DFT results

Co3Mn (Pmmn) by r2SCAN => colour CIELAB (L*) 82, colour CIELAB (a*) -1, colour CIELAB (b*) 2, colour CIELAB (C*) 2
PPtS4Sb (C2/m) by r2SCAN+rVV10 => net magnetic moment 0.00 μB per atom
Al3B4W4 (Immm) by r2SCAN+rVV10 => shear modulus 134 GPa, Young's modulus 340 GPa
RbS4Sc2Tl (P-6m2) by rSCAN => computed smallest direct gap 2.429 eV
Ta6TiRu (I4/mmm) by PET-MAD-S 1.6 (machine-learned potential) (remark: without LO-TO splitting) => highest zone-center phonon frequency 215 cm⁻¹
Ir3NbTi4 (Pmmm) by r2SCAN => states at the Fermi level 0.59 per eV per atom
CoCrCl6 (C2) by r2SCAN+U+rVV10 => hole mass within layers 7.4 m_e, hole density of states mass 3.8 m_e, effective density of valence states at 300 K 1.8e+20 per cm³, distance to the next valence band of its spin 0.08 eV, distance to the valence top of the other spin 0.26 eV
mu-Co7Mo6 by MACE-MPA-0 (machine-learned potential) => volume 12.6 Å³ per atom [experimental value: volume = 12.90 Å³/atom (diffraction)]
MgSn4Sb (P6/mmm) by r2SCAN+rVV10 => net magnetic moment 0.00 μB per atom
Dy4GeTe3 (Cmmm) by r2SCAN+rVV10 => density 8.25 g/cm³, energy above competing phases 5 meV/atom, states at Fermi level 0.35 per eV per atom
TiGe2(010) (Fddd) on top of HfS2(0001) (P-3m1) by r2SCAN+rVV10 (remark: this method failed a lab check: work of separation) => work of separation 0.34 J/m²
O4TiV (Cm) by r2SCAN+U and HSE06 => elastic constant (C11) 201 GPa, elastic constant (C12) 106 GPa, elastic constant (C13) 156 GPa, elastic constant (C22) 333 GPa, elastic constant (C23) 123 GPa, elastic constant (C33) 341 GPa